Calculated properties

ordered In<sub>0.5</sub>GaAl<sub>0.5</sub>O<sub>3</sub> (space group R3, No. 146) | DFT (PBEsol) | energy of formation -2.1 eV per atom
Cl1 Mn2 N1 (space group Pna2<sub>1</sub>, No. 33) | r2SCAN+rVV10 | energy of formation -0.8 eV per atom
Mo1 P3 Ta1 W1 (space group P3m1, No. 156) | DFT (PBE) | density of states within about 0.2 eV of the Fermi level 0.452 states/eV per atom
Ac1 Ga1 O1 (space group I4<sub>1</sub>/amd, No. 141) | r2SCAN+rVV10 | volume 23 Å³ per atom
Ca4 Co3 H19 Mg4 (space group R3, No. 146) | DFT (r2SCAN) | net moment 0.0 μB per atom
O6 Ra2 Te1 Zn1 (space group Fm-3m, No. 225) | DFT (r2SCAN) | density 8.67 g/cm³ | energy above competing phases -6 meV/atom | cohesive energy 4.47 eV/atom
ordered Cd<sub>0.5</sub>Mg<sub>0.5</sub>Se (space group P3m1, No. 156) | DFT (PBEsol) | density 4.497 g/cm³ | mean distance to the nearest neighbour 2.592 Å | lattice constant a 4.265 Å | lattice constant c 6.905 Å | mean distance from the Mg site to its 4 nearest neighbours 2.579 Å
Au2 Cs2 S4 Sn1 (space group Fddd, No. 70) | DFT (r2SCAN) | volume 31 Å³ per atom [observed: volume 29.98 Å³/atom (diffraction)]
SrYMn2O6 (space group Pmc21) | DFT (r2SCAN) | density 5.73 g/cm³ | energy above competing phases 5 meV/atom | cohesive energy 5.77 eV/atom | states at Fermi level 0.15 per eV per atom
Be4 Cl3 F5 (space group P1, No. 1) | DFT (r2SCAN) | net moment 0.0 μB per atom
thorium nitride fluoride (space group R-3m, No. 166), temperature: 300 | Boltzmann equation in r2SCAN | mean lattice thermal conductivity in r2SCAN at 300 K 8.4 W/(m K)
C1 Hf2 N1 (space group P4/mmm, No. 123), neutral missing Hf atom (next to 2 C and 4 N), 32-atom cell | DFT (r2SCAN) | density of states within about 0.4 eV of the Fermi level 0.166 states/eV per atom
SbAsP2 (space group P212121) | r2SCAN+rVV10 | volume 24 Å³ per atom
rhodium oxyhydroxide (space group R3m, No. 160) | r2SCAN+rVV10 | energy of formation -1.0 eV per atom
calcium tellurite (space group Pnma, No. 62) | DFT (r2SCAN) | energy of formation -2.1 eV per atom [observed: CaTeO3 (phase not stated): formation enthalpy -2.328 eV/atom]
ordered ScSe<sub>0.75</sub>S<sub>0.25</sub> (space group Pm-3m, No. 221) | DFT (PBEsol) | density of states within about 0.4 eV of the Fermi level 0.554 states/eV per atom | highest zone-centre vibration of the computed cell 266.6 cm⁻¹ | energy of mixing from ScS and ScSe in the Fm-3m structure 20.67 meV/atom